{"formula": "Rb2CdGeSe4", "sg": "I-4, no. 82", "case": "applied [100]–[001] shear of +1.5%", "xc": "r²SCAN0", "computed smallest direct gap [eV]": 3.391}
{"formula": "LaC8", "sg": "P6/mmm, no. 191", "xc": "DFT-r2SCAN", "volume [Å³/atom]": 11.3}
{"formula": "NaLiZnO2(100) slab", "sg": "C2/m, no. 12", "case": "film 5.3 angstroms in thickness", "xc": "DFT-r2SCAN", "surface ionization energy [eV]": 3.97}
{"formula": "zinc-blende ZnSe", "case": "arsenic diffusing interstitially, +1 charge state", "xc": "DFT-HSE06", "remark": "this method missed its lab check", "migration barrier (in all three dimensions) [eV]": 0.71}
{"formula": "La2ZnHfO6", "sg": "R-3, no. 148", "xc": "DFT-r2SCAN", "field gradient Vzz (La) [×10²¹ V/m²]": 16.9, "field gradient's asymmetry (La)": 0.00, "quadrupole coupling size (La) [MHz]": 84.2, "highest NQR line (La) [MHz]": 18.0, "field gradient Vzz (Zn) [×10²¹ V/m²]": 1.39, "field gradient's asymmetry (Zn)": 0.00}
{"formula": "PdGa5", "sg": "I4/mcm, no. 140", "case": "applied [110]–[001] shear of +2.25%", "xc": "PET-OMAD-S (machine-learned potential)", "energy relative to the unstrained cell [meV/atom]": 0.556, "shear stress [GPa]": 0.473}
{"formula": "La4Ni3Sn8", "sg": "Pmm2, no. 25", "xc": "DFT-r2SCAN", "electrons per atom (filled shells, Sn 5s)": 1.4, "band centre from the Fermi level (filled shells, Sn 5s) [eV]": -7.50, "electrons per atom (filled shells, Sn 5p)": 2.7, "band centre from the Fermi level (filled shells, Sn 5p) [eV]": -2.62}
{"formula": "CuRe2O8", "sg": "P-1, no. 2", "xc": "r²SCAN+U+rVV10", "magnetisation [T]": 0.070, "observed": "CuRe2O8 (C2/m): saturation moment per atom 0.09091 μB (powder, 2 K, VSM M-H curve to 9 T)"}
{"formula": "Ba2FeV2O9", "sg": "P21/m", "xc": "r²SCAN+U", "effective density of valence states at 300 K [per cm³]": 1.7e+20, "distance to the next valence band of its spin [eV]": 0.14, "distance to the valence top of the other spin [eV]": 0.20}
{"formula": "C9H5AsS2", "sg": "P21/c, no. 14", "xc": "r²SCAN+rVV10", "field gradient Vzz (As) [×10²¹ V/m²]": -18.0, "field gradient's asymmetry (As)": 0.46, "quadrupole coupling size (As) [MHz]": 135, "highest NQR line (As) [MHz]": 70.0}
{"formula": "C11H13ClN2O", "sg": "P-1, no. 2", "xc": "r²SCAN+rVV10", "electrons per atom (filled shells, C 2p)": 2.8, "band centre from the valence band top (filled shells, C 2p) [eV]": -4.76, "electrons per atom (filled shells, H 1s)": 0.6, "band centre from the valence band top (filled shells, H 1s) [eV]": -5.53, "electrons per atom (filled shells, O 2p)": 4.7, "band centre from the valence band top (filled shells, O 2p) [eV]": -5.19}
{"formula": "ScNi6In6", "sg": "Immm, no. 71", "xc": "DFT-r2SCAN", "field gradient Vzz (Sc) [×10²¹ V/m²]": -1.23, "field gradient's asymmetry (Sc)": 0.06, "quadrupole coupling size (Sc) [MHz]": 6.54, "highest NQR line (Sc) [MHz]": 1.40}
{"formula": "Rb2PdAsP", "sg": "P21/m", "xc": "rMS-RPBEl", "volume [Å³/atom]": 32.3}
{"formula": "NiAl3", "sg": "Pmmm, no. 47", "case": "biaxial ε_∥ = -1.6%, (010) plane", "xc": "EAM (force field)", "energy relative to the unstrained cell [meV/atom]": 2.702, "mean in-plane stress, positive in tension [GPa]": -2.162}
{"formula": "RbAlS2", "sg": "Ama2, no. 40", "xc": "SevenNet-0 (machine-learned potential)", "formation energy [eV/atom]": -1.30}
{"formula": "Sr2Pd4As3Sb", "sg": "P-4m2", "xc": "DFT-HSE06", "density of states within about 0.2 eV of the Fermi level [states/eV per atom]": 0.406}